Calculated properties

PET-OMAD-S (machine-learned potential) run on SnAgSc (F-43m) finished: volume = 22.1 Å³/atom; vs measured: SnAgSc (P-62m): volume 20.94 Å³/atom (293 K, diffraction)
r²SCAN run on Yb2Si2O7 (C2/m) finished: volume = 12.7 Å³/atom; vs measured: volume 12.62 Å³/atom (diffraction)